Calculated properties

Q: What does DFT (PBEsol) give for Na3BrI2 (Cm) (Cm order with 50% unlike pairs)?
A: The volume is 40.5 Å³ per atom.

Task: estimate the r2SCAN meta-GGA result for Sc5PS5 (C2/m).
Answer: volume 19.3 Å³ per atom

Task: estimate the DFT (PBEsol) result for NbK2Br2I4 (I4/mmm).
Answer: volume 35.9 Å³ per atom

Q: What does r2SCAN meta-GGA give for NiK2P (Cmcm)?
A: The volume is 25.5 Å³ per atom.

Q: What does r²SCAN+rVV10 give for rocksalt YAs?
A: The volume is 24.4 Å³ per atom.
Experiment gives YAs (Fm-3m) a volume of 24.21 Å³/atom (diffraction).

Q: What does SevenNet-l3i5 (machine-learned potential) give for ordered Cd0.2Zn0.8S (R3m)?
A: The volume is 21.4 Å³ per atom.

Q: What does r2SCAN meta-GGA give for Zn10Co2Y (Fmmm)?
A: The volume is 14.5 Å³ per atom.

Q: What does r2SCAN meta-GGA give for Al5CuY (P4/mmm)?
A: The volume is 17.7 Å³ per atom.

Task: estimate the r2SCAN meta-GGA result for NiCu4Au5 (P4/mmm).
Answer: volume 14.4 Å³ per atom

Q: What does r2SCAN meta-GGA give for Al2Au7Cu2 (Immm)?
A: The volume is 16.3 Å³ per atom.

Q: What does r2SCAN meta-GGA give for ordered BaS0.2Se0.8 (Immm)?
A: The volume is 36.0 Å³ per atom.

Task: estimate the r2SCAN meta-GGA result for Pd3Se (Cmcm).
Answer: volume 16.0 Å³ per atom

Task: estimate the r²SCAN+rVV10 result for V7Ge (Im-3m).
Answer: volume 13.1 Å³ per atom

Task: estimate the r2SCAN meta-GGA result for AuYO2 (R-3m).
Answer: volume 16.5 Å³ per atom

Task: estimate the DFT (PBEsol) result for Ga3Al3Co2Ti4 (I4/mmm).
Answer: volume 14.1 Å³ per atom

Q: What does r2SCAN meta-GGA give for UCa2Li3Se6 (C2/m)?
A: The volume is 23.6 Å³ per atom.